CaCo2PtO6 (No. 12) by r2SCAN → D_calc 6.30 g/cc, ΔE vs. competing phases 12 meV per atom, cohesive energy 4.98 eV per atom
CaV2O6 (No. 12) by r2SCAN → D_calc 3.10 g/cc, ΔE vs. competing phases -12 meV per atom, cohesive energy 5.98 eV per atom
NaCrHfTe4 (No. 8) by r2SCAN → D_calc 5.77 g/cc, ΔE vs. competing phases 15 meV per atom, cohesive energy 3.70 eV per atom
NdTaO4 (Cmc21) by r2SCAN → E_form -3.45 eV per atom
KCu3S2 (P63/mmc) by HSE06 → calculated band gap 2.41 eV; vs expt.: KCu3S2 (C2/m): band gap = 1.46 eV (powder, UV-vis absorption)
LuSF (No. 166) by r2SCAN → maximum zone-center phonon frequency without the nonanalytic correction 472 cm-1, Raman shift of the strongest line from 120 to 400 cm⁻¹ 221 cm-1, dS/dΩ of the strongest Raman line within 120–400 cm⁻¹ 277.4 10⁻⁹ per cm and steradian, Raman efficiency summed over all non-longitudinal modes between 120 and 400 cm⁻¹ 339.1 10⁻⁹ per cm and steradian, integrated intensity of the strongest Raman peak between 120 and 400 cm⁻¹ relative to the whole spectrum 81 %
HfNbC2 (No. 166) by r2SCAN → DOS near EF (about ±0.2 eV) 0.303 states/eV per atom, mean Fermi velocity ⟨vF⟩ 6.721 10⁵ m/s, directionally averaged bare plasma frequency 5.834 eV, ab-plane unscreened plasma frequency 5.748 eV, unscreened plasma frequency along c 6.004 eV, (ρλ)_avg over directions 10.62 10⁻¹⁶ Ω m²
rhombohedral perovskite KNbO3, at 6 GPa by PBEsol (remark: doubtful) → hole conductivity effective mass (directional harmonic mean) 1.420 m_0
laitakarite (Bi4Se3), Pb on the Bi site (6-fold site), 1 in 16 by PBE+D3(BJ) → calculated gap between the highest occupied and lowest unoccupied levels 0.000 eV
LiCaCd (No. 44) by r2SCAN → energy width of the hyperbolic regime 0.00 eV, chroma C* 7, CIE L* 91, colour coordinate a* 0.00, b* value 7, smallest eigenvalue of the plasma frequency tensor 3.91 eV
NbON (No. 109) by r2SCAN → atomic volume 13.2 Å³ per atom; vs expt.: NbON (P21/c): volume = 10.65 Å³/atom (diffraction)
TlI (No. 63), sheet, 1 layer by LDA → cleavage energy Ecl 0.38 J/m²
MgGeO2 (No. 166) by PBEsol → lowest q = 0 optical phonon frequency ν_opt (minus sign if imaginary) -100.6 cm-1
Bi(TeO3)F (No. 14) by r²SCAN+D4 → lowest zone-center optical phonon frequency 33 cm-1, maximum zone-center phonon frequency with LO-TO splitting 764 cm-1, smallest eigenvalue of the total (electronic + ionic) static dielectric tensor 13.51
La4Ni3 (No. 220) by PBEsol → atomic volume 23.6 Å³ per atom
CrMn6C3 (No. 186) by PBE → D_calc 7.74 g/cc, ΔE vs. competing phases 15 meV per atom, cohesive energy 5.18 eV per atom, total DOS at the Fermi energy 1.05 per eV per atom
AuVF7 (No. 6) by r²SCAN+U → D_calc 4.66 g/cc
PbV2O6 (No. 12) by r²SCAN+rVV10 → D_calc 5.45 g/cc, ΔE vs. competing phases 12 meV per atom, cohesive energy 5.67 eV per atom; vs expt.: PbV2O6 (Pnma): density = 5.88 g/cm³
InGa3N4 (No. 215) by PBEsol (remark: doubtful) → low-frequency dielectric constant 12.1
hexagonal WC (P-6m2), +2.25% biaxial strain in the (10-10) plane by PBEsol → calculated band gap 0.00 eV; vs expt.: unstrained WC (P-6m2): band gap = 0 eV (a metal, no gap)
hexagonal close-packed Os, at 1.5 GPa by PBEsol → atomic volume 13.8 Å³ per atom; vs expt.: Os (P63/mmc) at ambient pressure: volume = 13.99 Å³/atom (diffraction)
α-CaF2, +0.5% uniaxial strain along [001] by PBEsol → lowest q = 0 optical phonon frequency ν_opt (minus sign if imaginary) 252.1 cm-1, directionally averaged lattice thermal conductivity κL at room temperature 9.293 W/m·K, phonon thermal conductivity perpendicular to the c-axis at room temperature 9.245 W/m·K, κL along the c axis at room temperature 9.390 W/m·K, Tr(κL)/3 at room temperature with zero isotopic mass variance 9.338 W/m·K; vs expt.: unstrained CaF2 (Fm-3m): thermal conductivity = 10 W/(m K) (295 K), thermal conductivity = 10 W/(m K) (300 K); unstrained CaF2 (cubic, Fm-3m): thermal conductivity = 10 W/(m K)
NaCuS (P63/mmc) by r2SCAN → magnetic moment per atom 0.00 μ_B/atom
Cs2CrTiCl6 (P2/c) by r²SCAN+U → E_form -1.95 eV per atom
HfTiSi2C4 (P3m1), (11-20) surface, 6.5 Å film by PBE → surface ionization potential (IP) 3.88 eV
AgCu2In (No. 187) by r2SCAN → DOS near EF (about ±0.2 eV) 0.327 states/eV per atom, directionally averaged bare plasma frequency 7.824 eV, ab-plane unscreened plasma frequency 8.098 eV, unscreened plasma frequency along c 7.244 eV, (ρλ)_avg over directions 9.489 10⁻¹⁶ Ω m², product of resistivity and electron mean free path in the ab plane 8.917 10⁻¹⁶ Ω m²
TiTaC (No. 156) by PET-OMat-S (machine-learned potential) (remark: doubtful: the cell is unstable against strain in DFT) → elastic stiffness c44 53.41 GPa, Poisson's ratio (Voigt–Reuss–Hill average) 0.302, aggregate compressional wave velocity VP 5.461 km/s, polycrystalline transverse sound velocity 2.909 km/s, Debye temperature from elastic constants 405.8 K
Li5MgAlSn (No. 160) by r2SCAN → intermediate principal plasma energy normalized to the largest 1
C3N3Br3 (No. 15) by r²SCAN+rVV10 → magnetic moment per atom 0.00 μ_B/atom
Mn3As2 (P42/mcm) by r2SCAN → calculated direct band gap 0.89 eV
zinc-blende ZnS (F-43m), +3% uniaxial strain along [001] by PBEsol → lowest q = 0 optical phonon frequency ν_opt (minus sign if imaginary) 274.5 cm-1, directionally averaged lattice thermal conductivity κL at room temperature 38.01 W/m·K, phonon thermal conductivity perpendicular to the c-axis at room temperature 37.27 W/m·K, κL along the c axis at room temperature 39.49 W/m·K, Tr(κL)/3 at room temperature with zero isotopic mass variance 43.36 W/m·K; vs expt.: unstrained ZnS (F-43m): thermal conductivity = 27 W/(m K) (m-ZnS grade), thermal conductivity = 27 W/(m K) (300 K); unstrained ZnS (zincblende, F-43m): thermal conductivity = 0.26 W/(cm K) (300 K)
Ca2LaMg (No. 123) by r2SCAN → D_calc 2.80 g/cc, ΔE vs. competing phases 97 meV per atom, cohesive energy 2.42 eV per atom, total DOS at the Fermi energy 1.00 per eV per atom